crystal & symmetry & system & experiment & functional & remark & calculated energy gap [eV] \\
\hline
SrPdBr5 & C2/c & - & - & HSE06 & - & 1.0 \\
AgBiP$_{2}$Se$_{6}$ & R$\bar{3}$ & r2SCAN+rVV10 optimized structure & band gap 1.44 eV (single crystal, optical transmission) & DD-RSH-CAM with spin-orbit coupling & - & 1.8 \\
ordered AlAs$_{0.8}$Sb$_{0.2}$ & I$\bar{4}$ & - & - & LDA & - & 1.3 \\
Y2Mn4Co3C3 & C2/c & - & - & r²SCAN & - & 0.0 \\
Sr$_{2}$Zn$_{2}$(SO$_{4}$)$_{3}$S & P$\bar{1}$ & non-spin-polarized & - & r²SCAN & - & 4.1 \\
BN (boron nitride) & P$\bar{6}$m2 & uniaxially strained by +0.5% along [0001] & unstrained BN (P-6m2): optical gap 6.04 eV (deep-UV cryogenic micro-photoluminescence of the exciton) & HSE06 & - & 5.7 \\
CaHfO$_{3}$ (calcium hafnate) & R$\bar{3}$ & - & - & HSE06 & - & 6.7 \\
PbSnSSe & R3m & +0.8% biaxial strain parallel to (0001) & - & PBE0-1/3 & - & 1.0 \\
GeSiN$_{2}$O(010) surface & Cc & 11.3 Å thick layer & - & r²SCAN & - & 2.9 \\
Ba$_{2}$Pd$_{6}$GaBi & C2/m & - & - & r²SCAN & - & 0.0 \\
TiAl2 & I41/amd & - & - & HSE06 & - & 0.0 \\
scheelite strontium tungstate & - & - & - & r2SCANh & - & 5.7 \\
Sc2PSe & Pmmn & on the lattice of Sc2AsSe & - & r²SCAN & - & 0.0 \\
tetragonal SrCuO$_{2}$ & - & +0.8% biaxial strain parallel to (001) & unstrained SrCuO2 (phase not stated): optical gap 1.8 eV & PBEsol+DMFT & - & 0.0 \\
SnZrF$_{6}$ & R$\bar{3}$ & - & - & HSE12s & - & 5.6 \\
TbLu$_{3}$Br$_{6}$ & P2/m & - & - & HSE06 & 4f levels left out & 1.2 \\
V$_{2}$Nb$_{2}$CN$_{3}$ & P4mm & - & - & OFR2 & - & 0.0 \\
cubic perovskite cesium calcium chloride & - & - & - & r2SCAN+rVV10 & - & 6.1 \\
Cu$_{3}$TaTe$_{4}$ (copper tantalum telluride) & P$\bar{4}$3m & - & - & HSE06 & - & 0.6 \\
ordered In$_{0.6}$Al$_{0.4}$P$_{0.8}$Sb$_{0.2}$ & Imm2 & under uniaxial strain of +1.6% in the [100] direction, other dimensions fixed & - & DD-r2SCANH & - & 1.5 \\
Sr$_{2}$SnS$_{4}$ & P2$_{1}$/m & - & - & DD-PBE0 & - & 3.7 \\
defect chalcopyrite mercury gallium selenide & I$\bar{4}$ & - & band gap 1.95 eV & PBEsol & - & 0.9 \\
Y2Pt4Ga5 & Fmmm & - & - & r²SCAN & - & 0.0 \\
In$_{3}$NPAs & Cm & - & - & r²SCAN & - & 0.0 \\